Calculations on Co2 W1 (space group Cmcm) with DFT-PBEsol yield a volume of 11.8 Å³/atom. Calculations on Bi1 Ca1 La1 O1 (space group P4/nmm) with r2SCAN+rVV10 yield a volume of 25.4 Å³/atom. With DFT-r2SCAN, we obtain for a random solid solution of Y3.75Zr1.25Ge3 (space group P63/mcm) a volume of 23.7 Å³/atom. Calculations on NiRh2O4 (nickel rhodite) (space group I41md) with r2SCAN+U yield a volume of 11.0 Å³/atom. Calculations on Rb2HgPo (space group Fm-3m) with r2SCAN+rVV10 yield a volume of 40.2 Å³/atom. With DFT-r2SCAN, we obtain for Ca2 Pm3 Tl4 (space group P-3m1) a volume of 29.7 Å³/atom. Experimentally, Ga1 P3 Sr3 (Cmce) has a volume of 26.57 Å³/atom (200 K, diffraction). With r2SCAN+rVV10, we obtain for Ga1 P3 Sr3 (space group Pnma) a volume of 26.0 Å³/atom. With MS-B86bl, we obtain for Nb2NiAl3 (space group R-3m) a volume of 14.9 Å³/atom. With DFT-r2SCAN, we obtain for Fe6 Mn1 (space group C2/m) (+2% uniaxial strain along [010]) (remark: not the ground state; doubtful: it relaxed to a cell whose proportions differ from the given one's by over 8%) a volume of 12.5 Å³/atom. With DFT-r2SCAN, we obtain for Cl1 H1 N1 Pr1 (space group P63mc) a volume of 18.1 Å³/atom. When ZnTe (P63mc) is measured, the volume is 27.59 Å³/atom (diffraction). With r2SCAN+rVV10, we obtain for wurtzite zinc telluride a volume of 28.2 Å³/atom. With DFT-r2SCAN, we obtain for Sc3Ru2Zn (space group P-3m1) a volume of 16.9 Å³/atom. With DFT (LDA), we obtain for Ga1 Li1 Ni1 Ru1 (space group F-43m) a volume of 11.6 Å³/atom. Calculations on Gd3 Pb7 (space group Cmmm) with MACE-MPA-0 (machine-learned potential) yield a volume of 29.5 Å³/atom. Calculations on Pt1 S4 Ti1 (space group I41md) with GFN1-xTB (tight binding) yield a volume of 18.4 Å³/atom. When Na1 O6 Ru1 Sr3 (R-3c) is measured, the volume is 13.94 Å³/atom (diffraction). With DFT-r2SCAN, we obtain for Na1 O6 Ru1 Sr3 (space group R-3c) a volume of 14.0 Å³/atom. With DFT-PBEsol, we obtain for Ag4 Pd2 Ti1 (space group C2/m) (+0.5% uniaxial strain along [010]) a volume of 15.8 Å³/atom. Calculations on Fe2 W1 Zn1 (space group Fm-3m) with DFT-r2SCAN yield a volume of 12.9 Å³/atom. As measured, MgS (Fm-3m) has a volume of 17.61 Å³/atom (diffraction). With DFT-r2SCAN, we obtain for B3 magnesium sulphide a volume of 22.7 Å³/atom. With PET-OMat-S (machine-learned potential), we obtain for Ge1 Ti3 (space group Pm-3n) a volume of 16.1 Å³/atom. With DFT-r2SCAN, we obtain for Ga1 Pd2 Pt5 (space group Pbam) a volume of 15.0 Å³/atom. With PET-OMat-S (machine-learned potential), we obtain for ordered GaP0.5Sb0.5 (space group P3m1) a volume of 25.4 Å³/atom. Calculations on ordered Mo0.5W0.5B2 (space group R3m) (1 + 1 superlattice) with DFT-PBEsol yield a volume of 9.0 Å³/atom. Calculations on LaHgGa2Al4 (space group P4/mmm) with TM yield a volume of 20.0 Å³/atom. With DFT-r2SCAN, we obtain for As4 Ca2 Ir3 Pd1 (space group P-4m2) a volume of 18.4 Å³/atom. With r2SCAN+rVV10, we obtain for Ba3CeZrS6 (space group R-3c) a volume of 27.1 Å³/atom. Calculations on Cu1 Ga1 Sr1 Zn1 (space group R3m) with DFT-r2SCAN yield a volume of 21.9 Å³/atom. Calculations on Ag1 Ca1 F1 S1 (space group P4/nmm) with DFT-r2SCAN yield a volume of 17.1 Å³/atom. With DFT-PBEsol, we obtain for MgZrNi4 (space group F-43m) a volume of 13.0 Å³/atom. With DFT-r2SCAN, we obtain for Al3 Mn1 (space group I4/mmm) a volume of 14.4 Å³/atom. Calculations on Ba2CuO2(BO3) (space group C2/m) with DFT-r2SCAN yield a volume of 16.1 Å³/atom. With DFT-r2SCAN, we obtain for YGe2 (space group Cmmm) a volume of 21.5 Å³/atom.